Simulation summary

Crystal; Space group; Case; Method; Remark; Result; lab value
Nb2CSn MAX phase; -; -; r²SCAN; -; near-Fermi-level density of states (DOS, window half-width ≈ 0.2 eV) 0.401 states/eV per atom; -
zinc-blende AlP; F-43m; (001) biaxial strain, ε = -1%; PBEsol; -; "minimum optical phonon frequency ω_min at the Γ point (imaginary modes negative) 437.9 cm-1; mean phonon thermal conductivity κ_ph at a temperature of 300 K 86.30 W/(m K); lattice thermal conductivity perpendicular to the c axis at 300 K 86.15 W/(m K); c-axis lattice thermal conductivity at 300 K 86.61 W/(m K); isotropic average of the lattice thermal conductivity tensor at 300 K in the absence of isotopic disorder 86.30 W/(m K)"; "unstrained AlP (F-43m): thermal conductivity = 0.9 W/(cm K) (300 K); unstrained AlP (cubic, F-43m): thermal conductivity = 92 W/(m K); unstrained AlP (zincblende, F-43m): thermal conductivity = 0.9 W/(cm K)"
Ti2TaRu3; P4/mmm; -; PBEsol; -; heat of formation -0.61 eV/atom; -
K2NaMgP; P4/nmm; -; r²SCAN+rVV10; -; heat of formation -0.44 eV/atom; -
Rh2TiAl (331); Fm-3m; -; r²SCAN; -; surface energy σ 2.05 J/m2; -
HfZnGaAl; Pmmm; -; r²SCAN; -; heat of formation -0.43 eV/atom; -
CoF3; C2/m; -; r²SCAN+U; -; magnetic moment 0.00 μB/atom; -
TaIrGe; Pnma; -; PBE; -; "D_calc 15.66 g/cm3; ΔE vs. competing phases 4 meV per atom; E_coh 6.84 eV/atom; total DOS at the Fermi energy 0.21 per eV per atom"; -
ZrMoI2Br4; C2/m; -; r²SCAN+U+rVV10; -; "max. atomic moment 1.68 Bohr magnetons; volume magnetization μ_0M 0.09 T; E(lowest non-FM order) − E(FM) 2 meV per magnetic atom"; -
ScGeS3; R-3; -; r²SCAN+rVV10; -; theoretical energy gap 1.41 eV; -
SrS4O13; P1; -; r²SCAN; without LO-TO splitting; highest phonon wavenumber at q = 0 (without LO–TO splitting) 1475 cm-1; -
Cd2ZnTeO6; P21/c; -; G0W0 with spin-orbit coupling; -; theoretical energy gap 3.09 eV; -
α-NiS; -; [1-100] axis strained uniaxially by -0.8%; r²SCAN; -; mean atomic volume 13.2 Å³ per atom; unstrained NiS (P63/mmc): volume = 13.60 Å³/atom (diffraction)
BaBiF6; P1; -; derived from G0W0 from HSE06; -; band gap increase from HSE06 to G0W0 2.09 eV; -
NbSe2Cl2; C2/m; -; r²SCAN+rVV10; -; "D_calc 4.57 g/cm3; ΔE vs. competing phases -8 meV per atom; E_coh 4.12 eV/atom"; -
ReAl6; Cmcm; -; r²SCAN+rVV10, from the Fermi surface; -; average plasma frequency 3.21 eV; -
4H-SiC, doped with 10^17 cm⁻³ Be, grown at 1700 °C with anion share 1; -; -; VASP (PBEsol); -; "acceptor ionization energy 0.293 eV; supersaturation in energy terms -0.172 eV"; -
InAu2Sb; P-6m2; -; PBEsol; -; "minimum optical phonon frequency ω_min at the Γ point (imaginary modes negative) 56.72 cm-1; ab-plane electron-phonon resistivity at 300 K 12.65 micro-ohm cm; 300 K lattice-scattering resistivity along c 19.01 micro-ohm cm; λ_ep 0.482; mean free path l_e of conduction electrons at 300 K 9.419 nm"; -
NaCd2ScTe4; P-3m1; -; r²SCAN; -; mean atomic volume 32.2 Å³ per atom; -
V2CN; P-6m2; -; PET-OMat-S (machine-learned potential); -; minimum optical phonon frequency ω_min at the Γ point (imaginary modes negative) 277.9 cm-1; -
Cu3Rh; Pm-3m; -; PET-OMAD-S (machine-learned potential); -; mean atomic volume 12.0 Å³ per atom; -
RbMgAlF6; P4mm; -; HSE06; -; "theoretical E_g (direct) 8.66 eV; D_calc 3.27 g/cm3; ΔE vs. competing phases 83 meV per atom"; -
rock-salt TiN; Fm-3m; [111] axis strained uniaxially by +2%; SevenNet-l3i5 (machine-learned potential); -; "strain-induced change in total energy 3.983 meV per atom; σ (uniaxial, tension positive) 6.763 GPa"; -
Rb2KMoF6; Fm-3m; -; r²SCAN; -; "D_calc 3.74 g/cm3; ΔE vs. competing phases 10 meV per atom; E_coh 4.23 eV/atom"; density = 3.92 g/cm³ (elpasolite, powder)